rev-vdW-DF2 predicts that hexagonal close-packed rhenium (under 10 GPa pressure) (remark: doubtful) has a Fermi-surface average of vF of 5.211 10⁵ m/s. HSE gives ZnGe3AsF (No. 74) a total magnetic moment per atom of 0.00 Bohr magnetons per atom. PET-OMAD-S (machine-learned potential) gives B20 PtGa a ΔHf of -0.65 eV/atom. Measurements on PtGa (P213) find a formation enthalpy of -115 kJ/mol (by direct synthesis calorimetry). r²SCAN predicts that the (110) surface of Heusler YPd2Pb (Fm-3m) has a surface energy γ of 0.99 J m⁻². PBE+D3(BJ) gives a freestanding sheet of 2H-gallium monosulfide (4 monolayers) a cleaving energy of 0.31 J m⁻². r²SCAN gives KPb2Ta3O10 (No. 123) a total magnetic moment per atom of 0.00 Bohr magnetons per atom. GGA-PBEsol predicts that MnP-type nickel monosilicide has a theoretical Eg of 0.00 eV. Experimentally, NiSi (Pnma) has a band gap of 0 eV (metallic, no gap). r²SCAN gives Heusler Li2CaSn a total magnetic moment per atom of 0.00 Bohr magnetons per atom. r2SCAN+rVV10 predicts that Cs2CdI2Cl4 (P4/mmm) has a ρ_calc of 3.44 g/cc, an energy above the lowest-energy combination of other phases of 44 meV/atom and a cohesive energy (E_coh) of 2.74 eV/atom. r²SCAN gives Ru4Pt4Sb (No. 51) a ρ_calc of 15.18 g/cc, an energy above the lowest-energy combination of other phases of 61 meV/atom, a cohesive energy (E_coh) of 5.67 eV/atom and a DOS(EF) of 0.74 per eV per atom. r2SCAN+rVV10 gives yttrium hypocarbide (Y2C) (No. 227) a width of the energy window where the principal components of Re ε differ in sign of 0.00 eV, a C* (CIE L*C*h) of 18, a L* value of 70, a CIELAB a* of -10, a yellowness (b*) of 15 and a smallest principal value of ħω_p of 2.15 eV. r2SCAN+U+rVV10 predicts that Fe2Cl3 (No. 8) has a mean atomic volume of 21.3 Å3/atom. r²SCAN predicts that Li3VO3 (R3m) has a ρ_calc of 3.25 g/cc, an energy above the lowest-energy combination of other phases of 128 meV/atom and a cohesive energy (E_coh) of 4.76 eV/atom. r2SCAN+rVV10 predicts that Ba2AuN (No. 194) has a ρ_calc of 7.31 g/cc and a cohesive energy (E_coh) of 3.96 eV/atom. GGA-PBE predicts that FeSi4P4 (No. 1) has a total magnetic moment per atom of 0.00 Bohr magnetons per atom. LDA predicts that CuWMoAl (No. 216) has a DOS within ~0.2 eV of EF of 0.550 states/eV per atom and a Fermi-surface average of vF of 5.205 10⁵ m/s.